Computed values

Within r²SCAN, GaAlTe2 (I4/mcm) is found to have a density of 5.04 g/cm³ and a cohesive energy of 3.08 eV/atom.

CsTlI3 (cesium thallium iodide) (Cmcm) was studied in r2SCAN+rVV10, from the optical spectrum, where its plasma energy of the free electrons equals 1.90 eV.

Within isotropic Eliashberg theory in r2SCAN, LiAu3 intermetallic (Pm-3m) is found to have a superconducting temperature by isotropic Eliashberg theory in r2SCAN of 0.0 K.

CsClF (I4/mmm) (window: 120 400) was studied in perturbation theory for the Raman spectrum (r2SCAN, on rev-vdW-DF2's modes), where its scattering efficiency of the strongest Raman line between 120 and 400 cm⁻¹ equals 823.1 10⁻⁹ per cm and steradian, its scattering efficiency of all the Raman lines between 120 and 400 cm⁻¹, longitudinal ones aside equals 1730.9 10⁻⁹ per cm and steradian and its share of the strongest Raman line between 120 and 400 cm⁻¹ in the area of all above 50 cm⁻¹, longitudinal ones aside equals 47 %.

an AlAs-based mixed crystal with 20% InAs and dopant densities of 10^19.15 cadmium and 10^18.7 tellurium atoms per cm³, grown with anion share 0.73 at 900 °C was studied in VASP (PBEsol with hybrid band edges) (remark: in holes, at the solubility limit), where its log10 of the doping limit per cm³ equals 17.79.

Within r²SCAN, NiBe2Zn intermetallic (Fm-3m) is found to have a phonon-limited resistivity at 300 K of 6.5 μΩ cm.

Within PBE, L11 PtCo (R-3m) is found to have a density of 15.46 g/cm³, an energy above competing phases of 56 meV/atom, a cohesive energy of 5.31 eV/atom and a states at Fermi level of 0.99 per eV per atom. When PtCo (P4/mmm) is measured, the density is 15.5 g/cm³ (equiatomic permanent-magnet alloy).

AlCu (R-3m) (on the lattice of PtCu) was studied in LDA, where its resistivity times mean free path, ρλ (in the basal plane) equals 7.413 10⁻¹⁶ Ω m² and its resistivity times mean free path, ρλ (along c) equals 10.03 10⁻¹⁶ Ω m².

Within r²SCAN, ThAc2O4Te (P4/mmm) is found to have a volume of 20.6 Å³ per atom.

rhombohedral Al4C3 (R-3m) (ε_biax = -2.4% in the (0001) plane) was studied in PBEsol, where its lowest optical phonon at the zone centre (negative if imaginary) equals 163.9 cm⁻¹, its mean lattice thermal conductivity at 300 K equals 34.71 W/(m K), its lattice thermal conductivity across the c axis at 300 K equals 38.02 W/(m K), its lattice thermal conductivity along the c axis at 300 K equals 28.08 W/(m K) and its mean lattice thermal conductivity at 300 K with a single isotope of each element equals 34.80 W/(m K).

1T'-TaTe2 (C2/m) was studied in r2SCAN+rVV10, where its density equals 9.04 g/cm³, its energy above competing phases equals -41 meV/atom, its cohesive energy equals 4.88 eV/atom and its states at Fermi level equals 0.34 per eV per atom. Experiment gives it a density of 9.4 g/cm³.

La6Sc3Ni6H (lanthanum scandium nickel hydride) (R-3) (nonmagnetic calculation) was studied in r²SCAN, where its density equals 6.31 g/cm³, its cohesive energy equals 4.42 eV/atom and its states at Fermi level equals 0.908 per eV per atom.

Sc2CoSiN4 (P-6m2) was studied in PBE, where its magnetic moment equals 0.14 μB per atom.

Within r²SCAN, RuPtSiS3 (P21) is found to have a density of 7.43 g/cm³, an energy above competing phases of 151 meV/atom and a cohesive energy of 4.87 eV/atom.

wurtzite ZnO (ε_biax = +1.2% in the (0001) plane) was studied in PET-MAD-S 1.6 (machine-learned potential), where its energy relative to the unstrained cell equals 2.336 meV/atom and its mean in-plane stress, positive in tension equals 2.621 GPa.

Within r2SCAN+rVV10, SrCd2P2 (strontium cadmium phosphide) (P-3m1) is found to have a density of 5.26 g/cm³, an energy above competing phases of -93 meV/atom and a cohesive energy of 3.09 eV/atom.

CsNaHfF6 (F-43m) was studied in r²SCAN, where its electronic permittivity equals 2.02.

Pd3Mg3GeSb2 (Imm2) was studied in PBEsol, where its volume equals 19.7 Å³ per atom.

K2CuF4 (potassium copper fluoride) (P21/c) was studied in r2SCAN+rVV10, where its theoretical band gap equals 2.28 eV.

SrCdOsO5 (C2/c) was studied in r²SCAN, where its magnetic moment equals 0.00 μB per atom.

Within r2SCAN+rVV10, NaRbSO4 (Cm) is found to have a formation energy of -1.99 eV per atom.

KNaTe (P63/mmc) was studied in r2SCAN, of the electrons alone, at long wavelengths, where its birefringence equals 0.046 and its refractive index equals 2.041.

In2Ga3P5 (indium gallium phosphide) (R3m) was studied in PBE, where its hole mass (harmonic mean over directions) equals 0.213 m_e.

Within PBE, B1 LiCl is found to have a shear modulus (Hill average) of 20.38 GPa, a Young's modulus (Hill average) of 50.39 GPa, an elastic constant C11 of 51.92 GPa, an elastic constant C12 of 21.77 GPa and an elastic constant C44 of 24.95 GPa. As measured, it has a shear modulus of 19.26 GPa (rock salt, 295 K, Hill average of measured single-crystal constants, ultrasonic pulse), a Young's modulus of 47.97 GPa (NaCl structure, polycrystal, 298 K, Voigt-Reuss-Hill average of single-crystal constants, from single-crystal elastic constants), a C11 of 49.27 GPa (B1, single crystal, 298 K, adiabatic), a C12 of 22.8 GPa (rock-salt, single crystal, 298 K) and a C44 of 24.95 GPa (single crystal, 300 K).